First-principles data

K2NiF4-type Ca₂SiO₄ (+2% biaxial strain in the (100) plane) was studied in PET-OMat-S (machine-learned potential), where its lowest zone-centre optic mode frequency (negative when imaginary) equals 184.0 cm⁻¹.
Within DFT (PBEsol), RbAgGaF5 in Pmmm (on the lattice of RbKGaF5) is found to have a lowest zone-centre optic mode frequency (negative when imaginary) of -74.01 cm⁻¹, a relative permittivity ε_r (electronic contribution, averaged over directions) of 2.264 and a n_avg (long-wavelength limit, mean over directions) of 1.505.
Within DFT-LDA, LiBaSeH in P4/nmm, #129 is found to have a lowest zone-centre optic mode frequency (negative when imaginary) of -175.2 cm⁻¹, a relative permittivity ε_r (electronic contribution, averaged over directions) of 5.520, a n_avg (long-wavelength limit, mean over directions) of 2.349 and a signed birefringence (n_ε − n_ω) of -0.059.
Within r2SCAN meta-GGA, InGa3As2Sb2 in R3m is found to have a lowest zone-centre optic mode frequency (negative when imaginary) of 32.65 cm⁻¹.
WMnNiAl in F-43m (+4.5% shear strain between [001] and [110]) was studied in r2SCAN meta-GGA, where its lowest zone-centre optic mode frequency (negative when imaginary) equals 174.1 cm⁻¹.
MgAl2Se4 in I422 was studied in PET-OMat-S+D3(BJ) (machine-learned potential), where its lowest zone-centre optic mode frequency (negative when imaginary) equals -109.4 cm⁻¹.
Cd₂HgS₂Te in Imm2, #44 was studied in Stillinger-Weber (force field), where its lowest zone-centre optic mode frequency (negative when imaginary) equals 67.57 cm⁻¹.
Within PET-OMAD-S (machine-learned potential), YNi₂Si₂ in I4/mmm, #139 (+2% biaxial strain in the (110) plane) is found to have a lowest zone-centre optic mode frequency (negative when imaginary) of 126.5 cm⁻¹.
Within DFT (PBEsol), CaZnO₂ in Cmcm, #63 is found to have a lowest zone-centre optic mode frequency (negative when imaginary) of -60.30 cm⁻¹.
Within MACE-MPA-0 (machine-learned potential), ScZrIr₂ in Cmmm, #65 (remark: doubtful: it relaxed to a cell whose proportions differ from the given one's by over 8%) is found to have a lowest zone-centre optic mode frequency (negative when imaginary) of 58.45 cm⁻¹.
Within DFT (PBEsol), hexagonal ZnS (-0.8% uniaxial strain along [11-20]) is found to have a lowest zone-centre optic mode frequency (negative when imaginary) of 69.17 cm⁻¹, a κ_l,avg (300 K) of 40.87 W m⁻¹ K⁻¹, a κ_L perpendicular to c at 300 K of 40.70 W m⁻¹ K⁻¹, a c-axis lattice thermal conductivity at 300 K of 41.20 W m⁻¹ K⁻¹ and a mean κ_lat of the monoisotopic crystal at T = 300 K of 46.62 W m⁻¹ K⁻¹. Experimentally, unstrained ZnS (F-43m) has a thermal conductivity of 27 W/(m K) (300 K). Experimentally, unstrained ZnS (sphalerite, F-43m) has a thermal conductivity of 26.6 W/(m K). Experimentally, unstrained ZnS (wurtzite, P63mc) has a thermal conductivity of 27 W/(m K) (in the basal plane).
ZrMoSn₂S₈ in C2/m, #12 was studied in DFT (PBEsol), where its lowest zone-centre optic mode frequency (negative when imaginary) equals -89.69 cm⁻¹.
SiC in P3m1, #156 (+1.5% biaxial strain in the (11-20) plane) was studied in HSE06 hybrid DFT, where its lowest zone-centre optic mode frequency (negative when imaginary) equals 169.2 cm⁻¹.
Within HSE03, PdNi2AgCu2 in Cmmm (remark: doubtful) is found to have a lowest zone-centre optic mode frequency (negative when imaginary) of -53.97 cm⁻¹.
Within PET-MAD-S 1.6 (machine-learned potential), In₄AlAs₄Sb in R3m, #160 is found to have a lowest zone-centre optic mode frequency (negative when imaginary) of 30.38 cm⁻¹.
orthorhombic tridymite (SiO₂) in C222₁, #20 (+0.5% biaxial strain in the (001) plane) was studied in r2SCAN meta-GGA, where its lowest zone-centre optic mode frequency (negative when imaginary) equals 50.67 cm⁻¹.
Within rigid-ion Morse (force field), TiGeO4 in I-4m2 (-1.2% biaxial strain in the (110) plane) is found to have a lowest zone-centre optic mode frequency (negative when imaginary) of 248.5 cm⁻¹.
ZnO in P6₃mc, #186 (+1% biaxial strain in the (11-20) plane) was studied in r2SCAN meta-GGA, where its lowest zone-centre optic mode frequency (negative when imaginary) equals 30.43 cm⁻¹.
Within PET-OMat-S (machine-learned potential), NaLuTe₂ in R-3m, #166 is found to have a lowest zone-centre optic mode frequency (negative when imaginary) of 86.95 cm⁻¹, a κ_l,avg (300 K) of 1.418 W m⁻¹ K⁻¹, a κ_L perpendicular to c at 300 K of 1.715 W m⁻¹ K⁻¹, a c-axis lattice thermal conductivity at 300 K of 0.824 W m⁻¹ K⁻¹ and a mean κ_lat of the monoisotopic crystal at T = 300 K of 1.427 W m⁻¹ K⁻¹.
Within PET-MAD-S 1.6 (machine-learned potential), Cd₂Zn₃STe₄ in R3m, #160 is found to have a lowest zone-centre optic mode frequency (negative when imaginary) of 23.77 cm⁻¹.
Within DFT (PBEsol), Sr₂YScNi₄Zn₂ in C222, #21 is found to have a lowest zone-centre optic mode frequency (negative when imaginary) of 64.44 cm⁻¹.
Within HSE12, CdSnAsSb in R3m is found to have a lowest zone-centre optic mode frequency (negative when imaginary) of 40.54 cm⁻¹.
KBiS₂ in P-3m1, #164 was studied in DFT (PBEsol), where its lowest zone-centre optic mode frequency (negative when imaginary) equals 61.29 cm⁻¹, its relative permittivity ε_r (electronic contribution, averaged over directions) equals 7.775, its n_avg (long-wavelength limit, mean over directions) equals 2.788 and its signed birefringence (n_ε − n_ω) equals -0.844.
Within DFT (PBEsol), Sr₆SnPbNF in F-43m, #216 is found to have a lowest zone-centre optic mode frequency (negative when imaginary) of 13.23 cm⁻¹.
Mg₂Cd₂Hg₂TeS₅ in C2, #5 was studied in HSE06 hybrid DFT, where its lowest zone-centre optic mode frequency (negative when imaginary) equals 24.05 cm⁻¹.
Within r2SCAN meta-GGA, tetragonal zircon BiVO₄ in I4₁/amd, #141 (+1.6% uniaxial strain along [100]) is found to have a lowest zone-centre optic mode frequency (negative when imaginary) of 46.41 cm⁻¹.
Hf₂PtSe₃STe₂ in Cm, #8 was studied in rVV10, where its lowest zone-centre optic mode frequency (negative when imaginary) equals 22.58 cm⁻¹.
2H-SnS₂ in P-3m1, #164 was studied in r²SCAN+D3(BJ), where its lowest zone-centre optic mode frequency (negative when imaginary) equals 209.4 cm⁻¹ and its κ_L perpendicular to c at 300 K equals 16.38 W m⁻¹ K⁻¹. Experimentally, SnS2 (P-3m1) has a thermal conductivity of 3.45 W/(m K) (nanostructure, 16 nm, in the basal plane, 295 K, microfabricated thermoelectric measurement platform).
LaMoN₃ in Ama2, #40 (on the lattice of YMoN3) was studied in HSE06 hybrid DFT, where its lowest zone-centre optic mode frequency (negative when imaginary) equals 35.04 cm⁻¹.
Within MACE-MPA-0 (machine-learned potential), Cd₄HgZnS₆ in P3m1, #156 is found to have a lowest zone-centre optic mode frequency (negative when imaginary) of 21.81 cm⁻¹.
NiAl in Pmmn was studied in DFT (PBEsol), where its lowest zone-centre optic mode frequency (negative when imaginary) equals 136.6 cm⁻¹, its electron-phonon coupling constant λ equals 0.226 and its electronic mean free path at T = 300 K equals 12.72 nm.
Within DFT (PBEsol), D022 TaPd3 in I4/mmm (+3.6% uniaxial strain along [100], other dimensions held) is found to have a lowest zone-centre optic mode frequency (negative when imaginary) of 110.0 cm⁻¹.